DFT results

crystal	space group	case	expt.	method	theoretical band gap [eV]
cotunnite lead dichloride	Pnma	(001) surface, 14.9-Å-thick slab	PbCl2 (Pnma): band gap 4.86 eV (probably a direct gap, at an unstated temperature, from optical spectra, on microcrystals embedded in NaCl)	HSE	3.85